First-principles data

| Formula | Space group | Case | Functional | Remark | Result | experiment |
|---|---|---|---|---|---|---|
| hollandite-type KMn6O12 | I4/m, #87 | - | DFT (r2SCAN) | - | largest atom-resolved magnetic moment 3.01 μB; saturation magnetization 0.06 T; min(E_non-FM) − EFM -35 meV per magnetic atom | - |
| Co1 Sb1 Se1 | Pmn2_1, #31 | - | DFT (r2SCAN) | - | volume-normalized absorption cross section of a small nanosphere in water (400–700 nm) 8.0 μm²/μm³; volume-normalized absorption cross section of a small nanosphere in water (700–1350 nm) 1.5 μm²/μm³ | - |
| Ge1 Ni2 Si5 Sr2 | Amm2, #38 | pressure: 4 GPa | DFT (PBEsol) | - | volume 16.3 Å^3/atom | - |
| N1 O1 Ta4 | I-4m2, #119 | - | DFT (r2SCAN) | - | volume 13.2 Å^3/atom | - |
| BaTi5O11 | P21/c | interstitial Ti | hybrid DFT (HSE06) | - | transition level ε(4+/3+) measured from the VBM 3.25 eV; transition level ε(4+/3+) measured down from the CBM 1.11 eV; transition level ε(+/0) measured from the VBM 4.17 eV; transition level ε(+/0) measured down from the CBM 0.19 eV | - |
| sodium erbium chloride (Na3ErCl6) | P2_1/c, #14 | - | r2SCAN+rVV10 | - | volume 24.0 Å^3/atom | volume 25.21 Å³/atom (diffraction) |
| willemite-II Si3N4 | - | biaxially strained by +1% in the (001) plane | DFT (PBEsol) | - | static dielectric constant κ 9.5 | unstrained Si3N4 (amorphous): static permittivity 7.2 (298 K) |
| kawazulite (Bi2Te2Se) | - | F replacing Se | hybrid DFT (HSE06) | further charges may be stable | transition level ε(+/0) measured from the VBM 0.71 eV; transition level ε(+/0) measured down from the CBM 0.00 eV | - |
| amorphous Y0.6Si0.4O1.7 on GaN | - | - | r2SCAN with hybrid band edges | a learned potential made the glass | ΔEv (barrier for holes from the semiconductor into the insulator) 1.34 eV | - |
| Ca1 O3 S1 | P2_1/m, #11 | - | DFT (r2SCAN) | - | energy above the convex hull 101 meV/atom; E_coh 5.01 eV atom⁻¹; density 3.18 g/cm³ | - |
| InGeWO6 | P42nm | at 300 K | r2SCAN+U | - | third-order force as a percentage of the second-order force for classical thermal displacements 13; percentage share of four-phonon interactions in the scattering of heat-conducting phonons 3; percent of lattice heat conduction due to interband phonon tunneling 3 | - |
| Al1 H1 Li1 O5 P1 | P-1, #2 | - | DFT (r2SCAN) | without LO-TO splitting | maximum zone-center phonon frequency (no LO-TO splitting) 3550 1/cm | - |
| α-MnMoO4 | - | - | r2SCAN+U shifted to the HSE06 gap | - | nb(589 nm) 2.11; n (λ = 589 nm, E at 45° to a) 2.12; 589 nm refractive index for polarization 29° off the c-axis 2.16 | refractive index 2.11 (mean index, strongly birefringent) |
| nickel gold selenide (NiAuSe2) | R-3m, #166 | - | DFT (r2SCAN) | - | D(EF) 0.29 per eV per atom | - |
| Cs1 F6 H1 Hg1 | Cm, #8 | - | DFT (r2SCAN) | - | hole mass along the b-axis 0.64 m_0; hole mass parallel to the c-axis 35 m_0 | - |
| La2 Mg1 O6 Si1 | C2/m, #12 | lattice fixed to that of MgLa2TiO6 | DFT (r2SCAN) | - | average nearest-neighbor distance 1.997 Å; mean Si-site bond distance (CN = 6) 1.840 Å | - |
| beryllium telluride (BeTe) | F-43m, #216 | for T = 600 K | DFT (r2SCAN) | - | 50% thermal conductivity accumulation frequency 90 1/cm; 90% thermal conductivity accumulation frequency 126 1/cm | - |
| Au2InAlTe4 | I-4 | - | r2SCAN+rVV10 | - | elastic stiffness constant C16 -0.3 GPa | - |
| GaIrSe3 | P21/m | - | hybrid DFT (HSE06) | - | calculated smallest direct gap 1.72 eV; calculated band gap including spin-orbit coupling 1.53 eV; calculated spin-orbit-corrected direct band-gap energy 1.64 eV | - |
| gallium telluride (GaTe) | R3m, #160 | - | r2SCAN+rVV10 | - | occupied Te 5p band center relative to the valence band maximum -3.15 eV | - |
| intermetallic Ca2PdGa3 | Cm, #8 | - | DFT (r2SCAN) | - | Ca-3d N(EF) per eV per Ca atom 0.27; Pd-4d N(EF) per eV per Pd atom 0.15; Ga-4s N(EF) per eV per Ga atom 0.036; Ga-4p N(EF) per eV per Ga atom 0.31 | - |
| C15H11FO | P-1, #2 | - | r2SCAN+rVV10 shifted to the HSE06 gap | - | refractive index extrapolated to infinite wavelength 1.88; ion-clamped dielectric constant 3.53; n(589 nm) 1.99; optical birefringence (λ → ∞) 0.613; double refraction for 589 nm light 0.797; Abbe's number 8.9 | - |
| ordered W0.5Mo0.5Se2 | P-3m1, #164 | - | r2SCAN with spin–orbit coupling | - | VB spin splitting 0.00 meV; coefficient α of the SOC-induced valence-band spin splitting 0.00 eV Å; spin splitting ΔCB 0.00 meV; conduction-band spin-splitting constant α 0.00 eV Å | - |
| A15 Nb3Cr | - | double counting: fixed, bands: pbesol, kelvin: 600 | PBEsol+DMFT at 600 K with a fixed double counting | - | relative DMFT spectral weight of the magnetic ions at the poorer gap edge (taken as 0 for no gap or a gap set by a wide band) 0.00 % | - |